DFT results

Crystal & Space group & System & experiment & Functional & Remark & Result \\
\hline
Ta11Ca8PO38 & P2 & (011) surface & - & r2SCAN & - & surface energy 0.88 J/m² \\
CuTaSi & I4/mmm & - & - & r2SCAN & - & density 10.95 g/cm³; energy above competing phases 12 meV/atom; cohesive energy 5.94 eV/atom; states at Fermi level 0.17 per eV per atom \\
Sn3Cu6AgNi2 & Imm2 & - & - & WC & doubtful: it includes the strain energy of another functional's geometry & formation energy 0.03 eV per atom \\
FeAlNa2O4 & P2/m & - & - & r2SCAN & - & formation energy -2.29 eV per atom \\
ordered Mg0.5Zn0.5O & Pna2_1 & - & - & r2SCAN & - & rms displacement at 298 K (Mg, a) 0.077 Å; rms displacement at 298 K (Mg, b) 0.078 Å; rms displacement at 298 K (Mg, c) 0.085 Å; rms displacement at 298 K (Zn, a) 0.081 Å; rms displacement at 298 K (Zn, b) 0.080 Å; rms displacement at 298 K (Zn, c) 0.085 Å \\
Mg5Rb2As4 & Cmcm & C-on-As substitution, site 8g at 0.16 0.75 0.25, in the growth that favours it most & - & r2SCAN+rVV10 with HSE06 band edges & further charges may be stable & formation energy with Fermi level at valence band top (charge +1) 2.78 eV; formation energy with Fermi level at valence band top (charge 0) 2.65 eV; formation energy with Fermi level at valence band top (charge -1) 3.35 eV \\
Al2GaScN4 & P3m1 & - & - & SCAN & - & calculated smallest direct gap 3.483 eV \\
PtLa2BaO5 & P4/mbm & - & - & DD-RSH-CAM with spin-orbit coupling & - & calculated excess of the least direct gap over the band gap by DD-RSH-CAM 0.15 eV \\
CuRhCa3 & P2_1/m & +1.6% biaxial strain in the (100) plane, other dimensions held & - & PBEsol & - & energy relative to the unstrained cell 3.460 meV/atom; mean in-plane stress, positive in tension 1.634 GPa \\
Ge25Si25Te28Se22 glass (at.%) & - & - & - & r2SCAN with HSE06's shift & a learned potential made the glass & refractive index at 1550 nm 3.253 \\
Bi2MgCaSr & Cmc2_1 & - & - & r2SCAN+rVV10 & - & bulk modulus 35 GPa \\
PtCo & P-3m1 & - & PtCo (P4/mmm): saturation moment per atom 1.2 μB (magnetization) & PBEsol & - & net magnetic moment 1.04 μB per atom \\
WSr2O5 & Pnma & - & - & r2SCAN & - & field gradient Vzz (W) -15.7 ×10²¹ V/m²; field gradient's asymmetry (W) 0.50 \\
Pt2SrB2C & I4/mmm & - & - & r2SCAN & metallic, and in good metals electrons carry most of the heat & electronic thermal conductivity by Wiedemann Franz at 300 K 46 W/(m K); bulk over shear modulus 2.34; longitudinal sound speed 5.17 km/s; transverse sound speed 2.70 km/s; mean sound speed 3.02 km/s; Debye temperature 378 K; minimum lattice thermal conductivity 1.0 W/(m K) \\
Mo3VS7Se & P3m1 & - & - & LDA & - & net magnetic moment 0.03 μB per atom \\
GdBiO4 & C2/c & (010) surface, ending in 2 O over Gd & - & r2SCAN & - & outer atoms move out from slab middle (O) -0.04 Å \\